When C16H10Br12 (P-1) is calculated with r2SCAN+rVV10, the stiffness matrix element C24 is 0.1 GPa, the stiffness matrix element C25 is -2.0 GPa, the stiffness matrix element C26 is 2.3 GPa, the stiffness matrix element C34 is 0.9 GPa, the stiffness matrix element C35 is -0.4 GPa and the stiffness matrix element C36 is 0.3 GPa.

When HgMoO4 (C2/c) (+2.4% (100) biaxial strain, out-of-plane dimension fixed) is calculated with vdW-DF3-opt1, the energy relative to the unstrained structure is 6.337 meV per atom and the mean biaxial stress (tension positive) is 3.161 GPa.

We ran r2SCAN+rVV10 on a neutral Ga vacancy in GaAlSb2 (P-4m2) (Ga-rich) and found that its energy of formation with atoms fixed at their unrelaxed positions is 3.07 eV and its ΔM_tot is 0.8 μ_B.

We ran DFT-r2SCAN on HoPtSn (P-62m) and found that its V/N is 21.3 Å³ per atom. When HoPtSn (P-62m) is measured, the volume is 21.00 Å³/atom (diffraction).

We ran r2SCAN+rVV10 on AgIO2F2 (Cmcm) and found that its m_e* is 1.20 m_e.

When Fm-3m Ag(110) on Pmn21 Cu2HgSiS4(010) is calculated with r2SCAN+rVV10, the shortest interfacial contact distance is 2.58 Å and the interfacial dipole is -0.300 eV.

We ran DFT-r2SCAN on SrPt2B2C (I4/mmm) and found that its logarithmic average phonon frequency ω_log in r2SCAN is 26.9 meV and its λ⟨ω²⟩ (r2SCAN) is 496 meV².

We ran r2SCAN+rVV10 on Tl3OBr (P63/mmc) and found that its stiffness matrix element C11 is 51.1 GPa, its stiffness matrix element C12 is 22.9 GPa, its stiffness matrix element C13 is 13.7 GPa, its stiffness matrix element C33 is 59.8 GPa and its stiffness matrix element C44 is 8.4 GPa.

We ran DFT-r2SCAN on NaBa4F10 (C2/m) and found that its J_s is 0.042 T.

When B2 CoAl (Pm-3m) is calculated with r2SCAN+rVV10, the V/N is 11.3 Å³ per atom.

We ran vdW-DF2 on CuMnO2 (P-1) and found that its m_e* is 1.14 m_e.

When a Sr5Co2N4(110) slab (P4/ncc) (terminated by half a layer of Sr over CoN2, from the bulk band edges) is calculated with DFT-HSE06, the surface electron affinity (EA) is 2.46 eV.

When Sn2GeF6 (P-1) is calculated with DFT-HSE06, the ion-clamped dielectric constant is 3.03, the optical index n is 1.74, the n_max − n_min is 0.025, the reflectivity below the band gap is 0.073 and the high-frequency polarizability α_∞ is 15.4 Å³ per formula unit.

We ran DFT-r2SCAN on AuSn on 3C-SiC(001) and found that its interfacial energy σ is 1.30 J/m2.

When Si7Ge9 (P3m1) (+0.8% uniaxial strain along [0001]) is calculated with Tersoff (force field), the energy relative to the unstrained structure is 0.687 meV per atom and the σ_uniaxial (tensile > 0) is 1.281 GPa.

We ran DFT-r2SCAN on SrHfAs2 (R-3m) and found that its net magnetization is 0.00 μB/atom.

We ran DFT-r2SCAN on HoCuAs2 (P4/nmm) (remark: 4f levels left out) and found that its computed band gap E_g is 0.00 eV.

When Mg3ZnO4 (Imm2) (at 8 GPa) is calculated with DFT-PBEsol (remark: without LO-TO splitting), the highest Γ-point phonon frequency is 589 1/cm.

When an Y3Au(100) slab (Pnma) is calculated with DFT-r2SCAN, the surface energy is 1.10 J/m2.

When AgZnSiTe3 (P21/c) is calculated with DFT-r2SCAN, the K_0 is 26 GPa.

When Nb(110)/MgO(001) is calculated with r2SCAN+rVV10 (remark: this method failed a lab check: a work of adhesion's change between two substrates), the work of interfacial separation per unit area is 0.830 J/m2, the work of adhesion W_ad (at most 2γ_metal) is 0.829 J/m2 and the contact angle θ is 132 degrees.

We ran DFT-r2SCAN on TiAs (P63/mmc) and found that its average Bader volume of Ti is 10.3 Å³ and its average Bader volume of As is 24.2 Å³.

When a (001) thin film of Ta4Mo (slab thickness ca. 8 Å, Miller indices {100} in the underlying cubic lattice, Zr substitution at the outermost Ta positions) is calculated with rVV10, the density of states within about 0.2 eV of the Fermi energy is 1.177 states/eV per atom, the spin polarization near the Fermi level is 0.06 % and the maximum atom-resolved spin moment is 0.059 μ_B.

When ScTi2Co3 (P4/mmm) is calculated with r2SCAN+rVV10, the maximum magnetic moment on an individual atom is 1.34 μ_B, the J_s is 0.29 T, the magnitude of the spin polarisation P at the Fermi energy is 71 % and the E(lowest non-FM order) − E(FM) is 43 meV per magnetic atom.

When a Sb_Te center in Ge(TeO3)2 (P21/c) is calculated with DFT-HSE06, the transition level ε(3+/+) measured from the VBM is 0.71 eV, the transition level ε(3+/+) measured down from the CBM is 4.67 eV, the transition level ε(+/0) measured from the VBM is 0.89 eV, the transition level ε(+/0) measured down from the CBM is 4.49 eV, the transition level ε(0/-) measured from the VBM is 1.75 eV and the transition level ε(0/-) measured down from the CBM is 3.63 eV.

When SrNi5Ge3 (Cmcm) is calculated with DFT-r2SCAN, the real permittivity ε′ at 633 nm is -6.5 and the imaginary part of the dielectric function at 633 nm is 17.

When Pd6Ni2AgSn3 (C2/m) is calculated with vdW-DF-C09 (remark: doubtful: the average over energy may be far from the value at the Fermi level itself, and can even change the other way), the density of states within about 0.4 eV of the Fermi energy is 0.366 states/eV per atom.

When wurtzite CdSe is calculated with optB86b-vdW, the K_0 is 49 GPa. In experiments on it, the bulk modulus is 55 GPa.

We ran DFT-r2SCAN on TaAlCu4 (F-43m) and found that its lowest zone-center optical phonon frequency (negative if imaginary) is 70.58 1/cm.

When Sc4Ru7Ge6 (Im-3m) is calculated with DFT-r2SCAN, the calculated density is 8.24 g/cc, the formation energy ΔE_cp relative to the most competing phases is 11 meV per atom, the cohesion energy is 5.55 eV atom⁻¹ and the density of states at the Fermi level is 0.67 per eV per atom.

We ran r2SCAN+rVV10 on La4Bi2PS (Imma) and found that its bare conduction-electron plasma energy E_p is 2.59 eV, its position of the lowest plasmon resonance is 10.37 eV, its solar energy absorption of an opaque layer is 65 %, its T_vis of a 10 nm film is 46 %, its width of the photon-energy range with hyperbolic dispersion is 0.00 eV and its average interband ε₂ between 800 and 2500 nm is 5.5.

When Li2PbNpS4 (P2/m) is calculated with DFT-HSE06, the computed band gap E_g is 1.45 eV.